Computed values

According to r²SCAN+rVV10, 1T-VS2 in P-3m1 has an interlayer slip barrier per unit area of 3.08 meV/Å² and an interlayer slip barrier (harder-to-shear interface if there are two) of 3.08 meV/Å².

According to r²SCAN+rVV10, orthorhombic Rb2KNaCl4 in Imma has a distance to the convex hull of 33 meV/atom, an atomization energy per atom of 3.34 eV per atom and a calculated density of 2.57 g/cc.

According to r²SCAN with HSE06 band edges, the Cr_Ti defect in alpha-PbO2-type TiO2 has a zero-phonon line for electron capture in charge state 0 of 2.29 eV, a Franck–Condon shift for electron capture at charge 0 of 0.81 eV, a mean phonon energy ħω for electron capture at q = 0 of 78 meV, a lower bound on the electron–phonon coupling strength (Huang–Rhys S) for electron capture at defect charge 0 of 10.4, a classical barrier for nonradiative electron capture in the 0 charge state of 0.68 eV and an emission peak energy for radiative electron capture in charge state 0 of 1.48 eV.

According to PET-OMat-S (machine-learned potential), the P_S defect (8-fold site) in hexagonal Rb6HgS4 in P63mc (1-in-16 replacement) has a substitution energy E_sub of 2.6 eV.

At the rVV10 level, RbTiO(PO4) in Pna21 shows a formation energy per atom of -2.7 eV per atom.

According to HSE12, rhombohedral AlB3As4 in R3m (under uniaxial strain of +3% in the [1-100] direction, other dimensions fixed) has a computed min. direct gap of 1.643 eV.

According to r2SCAN, DyRh3B2 in P6/mmm has a principal EFG component V_zz at the Rh site of 6.62 ×10²¹ V/m², a (V_xx − V_yy)/V_zz at the Rh site of 0.75, a principal EFG component V_zz at the B site of -0.42 ×10²¹ V/m², a (V_xx − V_yy)/V_zz at the B site of 0.00, an abs(C_Q) for B of 0.412 MHz and a highest-frequency B NQR line of 0.206 MHz.

According to r²SCAN+rVV10, I4/mmm TiAl3(101) on P42/mnm CoF2(101) has a smallest cross-interface atomic separation of 1.81 Å and an interfacial dipole of -0.49 eV.

At the r²SCAN with spin–orbit coupling level, Hg5Te4Se in R3m (remark: The undoped crystal's own electrons and holes change the coefficient by 10 μV/K or more up to 10¹⁹ per cm³ at 300 K, up to 10²⁰ at 600 K and up to 10²⁰ at 900 K, and the second set's often at heavier doping and lower temperature too. Those values, of which some even have their sign reversed, hang on the overlap, and on giving electrons and holes the same relaxation time. r2SCAN can close a real gap. HSE06 gives these bands no gap) shows an intrinsic σ/τ along the a axis at room temperature of 1.1 ×10¹⁸ per Ω m s, an intrinsic σ/τ along the a axis at 600 K of 2.7 ×10¹⁸ per Ω m s and an intrinsic σ/τ along the a axis at 900 K of 4.8 ×10¹⁸ per Ω m s.

According to r²SCAN with spin–orbit coupling, electron transport in rhombohedral ZnInAsTe in R3m (remark: The undoped crystal's own electrons and holes change the coefficient by 10 μV/K or more up to 10¹⁸ per cm³ at 900 K, and the second set's often at heavier doping and lower temperature too. Those values hang on the gap, and on giving electrons and holes the same relaxation time. r2SCAN usually makes a gap too narrow. HSE06 gives these bands a gap of 0.81 eV) has a thermoelectric power (TEP) at room temperature with doping of 1e+18 per cubic centimetre of -143 μV/K and a thermoelectric power (TEP) at room temperature with doping of 1e+19 per cubic centimetre of -46 μV/K.

According to HSE06 with spin–orbit coupling, p-type transport in tetragonal BaSrMg2F8 in I-4 (remark: The holes are so heavy that they may hop rather than move in bands, which the calculation assumes) has a thermoelectric power (TEP) at 900 K with doping of 1e+18 per cubic centimetre of 894 μV/K, a thermoelectric power (TEP) at 900 K with doping of 1e+19 per cubic centimetre of 696 μV/K, a thermoelectric power (TEP) at 900 K with doping of 1e+20 per cubic centimetre of 497 μV/K and a thermoelectric power (TEP) at 900 K with doping of 1e+21 per cubic centimetre of 300 μV/K.

According to DD-RSH-CAM, the H_i defect in normal spinel MgAl2O4 has a (+/−) transition level above the valence band of 6.61 eV and a (+/−) transition level below the conduction band of 2.69 eV.

At the r2SCAN level, orthorhombic ErPdGa in Pnma shows an ε′(633 nm) of -6.8 and an imaginary relative permittivity (2nk) at 633 nm of 15.

According to r²SCAN+rVV10, NiOsSb4 in P2/m has an atomic volume of 21 A^3/atom.

At the r2SCAN level, rhombohedral Y3Fe7Co2 in R-3m shows a μ_Co of 1.86 Bohr magnetons.

According to r²SCAN+rVV10, Ge34Sb34Te32 glass (remark: a learned potential made the glass; this method failed its lab check; its conductivities tend to be low) has an Allen-Feldman thermal conductivity at room temperature of 0.162 W m⁻¹ K⁻¹ and an α(300 K) of 0.124 mm²/s.

According to sX-LDA, MgCdSe2 in Cm has a computed band-gap energy of 2.1 eV.

At the r2SCAN level, orthorhombic Fe3Pd3Pt2 in Cmmm shows an average net Bader charge per Fe atom of 0.78 e, an average net Bader charge per Pd atom of -0.28 e and an average net Bader charge per Pt atom of -0.74 e.

According to HSE06, hexagonal Sr3SbBO3 in P63/mmc has a computed band-gap energy of 2.9 eV.

Experimentally, C12H12Br2Cl2CuN2 (P-1) has a volume of 12.40 Å³/atom (111 K, diffraction). According to r²SCAN+rVV10, triclinic C12H12Br2Cl2CuN2 in P-1 has an atomic volume of 12 A^3/atom.

According to r2SCAN, monoclinic MgGa6Al5 in C2/m has an Im ε_inter at ħω = 3 eV of 5.7 and an Im ε_inter at ħω = 5 eV of 1.1.

At the r2SCAN level, orthorhombic TiTaP in Pnma shows a mean imaginary part of the interband dielectric function from 800 to 2500 nm of 38.

According to r2SCAN, tetragonal V3Al in P4/mmm has a principal EFG component V_zz at the Al site of -1.23 ×10²¹ V/m², a (V_xx − V_yy)/V_zz at the Al site of 0.00, an abs(C_Q) for Al of 4.38 MHz and a highest-frequency Al NQR line of 1.31 MHz.

According to r²SCAN+U, NiTeO3 in R-3 has a net magnetic moment μ of 0.0 μ_B/atom.